{"formula": "NaZnP (sodium zinc phosphide)", "sg": "P-6m2", "xc": "MACE-MPA-0+D3(BJ) (machine-learned potential)", "elastic tensor component C44 [GPa]": 16.87, "Poisson's ratio (Voigt–Reuss–Hill average)": 0.280}
{"formula": "amorphous Nb2O5-TiO2-La2O3 (40.2 mol% Nb2O5 and 17.3 mol% La2O3, balance TiO2)", "xc": "DFT (r2SCAN)", "remark": "a learned potential made the glass", "dielectric constant κ (static)": 25.774}
{"formula": "intermetallic LiAg4", "sg": "Immm", "xc": "SevenNet-l3i5 (machine-learned potential)", "atomic volume [Å³/atom]": 17.5}
{"formula": "Ba2ErCl7 (barium erbium chloride)", "sg": "P2_1/c", "xc": "r2SCAN+rVV10", "elastic tensor component C46 [GPa]": 1.7}
{"formula": "intermetallic Ca3Pd2", "sg": "R-3", "case": "substitutional La on the Ca site (14-fold site), 1/18 substitution", "xc": "DFT (r2SCAN)", "substitutional energy [eV]": -0.19}
{"formula": "Mg2NiRh", "sg": "P4/mmm", "xc": "DFT (r2SCAN)", "imaginary part of the interband dielectric function at 0.5 eV": 54, "imaginary part of the interband dielectric function at 0.75 eV": 36, "imaginary part of the interband dielectric function at 1 eV": 31, "imaginary part of the interband dielectric function at 1.25 eV": 27, "imaginary part of the interband dielectric function at 1.5 eV": 24, "imaginary part of the interband dielectric function at 2 eV": 16}
{"formula": "PdRhF6", "sg": "R-3", "xc": "DFT (r2SCAN)", "total magnetic moment per atom [Bohr magnetons per atom]": 0.00}
{"formula": "intermetallic Pt2AgZn", "sg": "Pmmm", "xc": "DFT (LDA)", "minimum optical phonon frequency ω_min at the Γ point (imaginary modes negative) [cm^-1]": 79.58}
{"formula": "intermetallic CuSnBi", "sg": "F-43m", "xc": "PET-OMAD-S (machine-learned potential)", "minimum optical phonon frequency ω_min at the Γ point (imaginary modes negative) [cm^-1]": 86.54}
{"formula": "intermetallic Zr2Ag3In3", "sg": "Pmmm", "xc": "DFT (r2SCAN)", "Re(ε) at 633 nm": 4.2, "Im(ε) at 633 nm": 12}
{"formula": "intermetallic SrY2Al9", "sg": "R-3m", "xc": "DFT (r2SCAN)", "ΔE_f [eV per atom]": -0.37}
{"formula": "Ag4AuZn4", "sg": "I4/mmm", "xc": "DFT (r2SCAN)", "NN Ag–Zn separation [Å]": 2.69, "NN Au–Zn separation [Å]": 2.76}
{"formula": "Tl4ErY3S8 (thallium erbium yttrium sulfide)", "sg": "R-3m", "xc": "r2SCAN+rVV10", "electron effective mass in the ab plane [m₀]": 1.1, "electron effective mass along c [m₀]": 0.67}
{"formula": "TlCuCdS2 (thallium copper cadmium sulfide)", "sg": "P2/c", "xc": "DFT-PBEsol", "remark": "doubtful", "average electron effective mass [m₀]": 0.39}
{"formula": "intermetallic Fe2CoPt", "sg": "I4/mmm", "xc": "r2SCAN+SOC", "orbital moment μ_L of Pt for spins parallel to the c axis [μB]": 0.105}
{"formula": "In2Y2SeS3", "sg": "P3m1", "xc": "r2SCAN+rVV10", "electron effective mass in the ab plane [m₀]": 0.45, "electron effective mass along c [m₀]": 0.63}
{"formula": "gadolinium tantalate", "sg": "P2/c", "case": "(010) slab, film thickness 10.9 Å", "xc": "HISS", "largest single-site spin moment (m_max) [μB]": 6.928}
{"formula": "Sb2O5", "sg": "C2/c", "xc": "DFT (r2SCAN)", "a-axis length [Å]": 12.697, "lattice constant b [Å]": 4.807, "unit-cell parameter c [Å]": 5.447, "beta [deg]": 103.74, "experimental value": "a = 12.65, b = 4.78, c = 5.42 Å (powder, X-ray diffraction, on the paper's own axes)"}
{"formula": "LaLu3Se4F4", "sg": "Imm2", "xc": "DD-PBE0+SOC", "calculated energy band gap [eV]": 2.78}
{"formula": "intermetallic Cu2Al3", "sg": "P-3m1", "xc": "HISS", "calculated energy band gap [eV]": 0.00}
{"formula": "intermetallic Sr2RhIr2", "sg": "Immm", "xc": "DFT (r2SCAN)", "elastic tensor component C11 [GPa]": 195, "elastic tensor component C12 [GPa]": 105, "elastic tensor component C13 [GPa]": 36.8, "elastic tensor component C22 [GPa]": 268, "elastic tensor component C23 [GPa]": 45.0, "elastic tensor component C33 [GPa]": 131}
{"formula": "ScAuZnGa", "sg": "F-43m", "xc": "DFT (r2SCAN)", "imaginary part of the interband dielectric function at 3 eV": 11, "imaginary part of the interband dielectric function at 5 eV": 7.5}
{"formula": "EuVO4", "sg": "I41/a", "xc": "DFT (r2SCAN)", "root-mean-square displacement of Eu along one axis at 298 K [Å]": 0.069, "root-mean-square displacement of V along one axis at 298 K [Å]": 0.065, "root-mean-square displacement of O along one axis at 298 K [Å]": 0.087}
{"formula": "AlAgSiS4", "sg": "I-4", "xc": "N12", "minimum optical phonon frequency ω_min at the Γ point (imaginary modes negative) [cm^-1]": 66.14, "⟨ε_∞⟩": 5.008, "polarization-averaged long-wavelength refractive index": 2.238, "signed birefringence (n_ε − n_ω)": -0.008}